Compound, Space group, Case, Theory, Remark, Calculated smallest direct gap [eV], experimental value
antifluorite Rb2S, Fm-3m, -, GGA-PBEsol, -, 2.465, -
HfTiS2Se2, #10, "nanosheet, 2 layers", WC, doubtful: the gap is so narrow that the bands may be crossed or inverted, 0.043, -
Al3InAsSb3, R3m, "(11-20) surface, 17.3 Å film", HSEsol, -, 0.901, -
wurtzite AlN, P63mc, -2% biaxial strain in the (0001) plane, GW (G0W0 from PBEsol), -, 6.223, "unstrained AlN (2H, P63mc): band gap = 6.2 eV (300 K)"
rock-salt PbSe, Fm-3m, -, HSE06, -, 0.877, "smallest direct gap = 0.29 eV (rocksalt, 300 K, direct)"
BiSbSeTe2, Cm, +1.5% biaxial strain in the (001) plane, PBEsol+D3, -, 0.285, -
BN, P-6m2, -, GFN1-xTB (tight binding), -, 3.972, "BN (hexagonal (h-BN), P63/mmc): smallest direct gap = 6.4 eV (film, 300 K, photocurrent spectroscopy)"
In2GaN3, #164, on the lattice of In2AlN3, SCAN, -, 1.294, -
Sn4S3Se, -, nanosheet, HSE06, -, 1.606, -
cubic BAs, -, at 7.5 GPa, GW (G0W0 from PBE), -, 4.178, "BAs (F-43m) at ambient pressure: smallest direct gap = 4.12 eV (298 K, ellipsometry)"
Mo4SeTe7, P3m1, +0.5% biaxial strain in the (0001) plane, LDA, -, 0.613, -
MgZnO2, Pmn21, "+2% biaxial strain in the (001) plane, other dimensions held", HSE06@PBE, -, 3.542, "MgZnO2 (alloy, P63mc): band gap = 4.5 eV (film)"
Ga4Se3S, P3m1, -, r2SCAN+D3(BJ), -, 1.562, -
Al2BAs3, #119, "-1.5% biaxial strain in the (110) plane, other dimensions held", HSE06, -, 1.559, -
chlorargyrite (AgCl), -, "(001) surface, 14.0 Å film", r²SCAN, -, 2.752, "bulk AgCl (Fm-3m): smallest direct gap = 5.15 eV (single crystal, direct transition at zone centre)"
brucite MgH2O2, -, -, GW (G0W0 from PBE), -, 7.600, -
rock-salt SrTe, Fm-3m, -0.8% biaxial strain in the (001) plane, GW (G0W0 from PBE), -, 3.540, unstrained SrTe (Fm-3m): smallest direct gap = 3.6 eV (optical spectroscopy)
GaInO3, #194, -, GW (G0W0 from PBEsol), -, 2.721, "GaInO3 (β-Ga2O3 type, C2/m): band gap = 3.3 eV (approximate)"
ScCdInO4 (11-20) surface, #160, 3.4 Å film, PBE0, -, 4.289, -
HfO2, -, nanosheet, GGA-PBE, -, 5.114, -
fluorite-type SrCl2, -, -, PBE0@PBE, -, 7.625, band gap = 7.5 eV (Cl K and L2)
Cd4SSe2Te, #25, -2% uniaxial strain along [010], revPBE, -, 0.546, -
hexagonal Y2O3, #164, +1% biaxial strain in the (11-20) plane, MS2, -, 4.700, "unstrained Y2O3 (cubic, Ia-3): band gap = 5.6 eV"
PbTiO3, #99, at 8 GPa, HSEsol, -, 2.788, -
InGaN2, P-4m2, -, HSE03, -, 1.220, "In0.5Ga0.5N (alloy, wurtzite, P63mc): band gap = 1.75 eV (film, 295 K, optical absorption)"
Cd2PbS3, #119, -, LDA, -, 1.089, -
rock-salt CaS, Fm-3m, +1.2% uniaxial strain along [001], WC, -, 2.997, unstrained CaS (Fm-3m): smallest direct gap = 5.34 eV
RbI, #225, on the lattice of KI, GW (G0W0 from PBE), -, 6.350, "unstrained RbI (rocksalt, Fm-3m): band gap = 6.0 eV (80 K, direct, Γ15(3/2)-Γ1 interband threshold, optical absorption)"
zincblende ZnS, -, at 3 GPa, GGA-PBEsol, -, 2.241, "ZnS (β, zincblende, F-43m) at ambient pressure: band gap = 3.84 eV"
GaAlN2, #156, -, HSEsol, -, 4.163, -
Na2CdSnO4, #187, -, GGA-PBEsol, doubtful: the gap is so narrow that the bands may be crossed or inverted, 0.378, -
zincblende BeSe, -, +0.75% uniaxial strain along [111], GGA-PBEsol, -, 4.194, "unstrained BeSe (zincblende, F-43m): smallest direct gap = 5.5 eV (direct gap at zone centre)"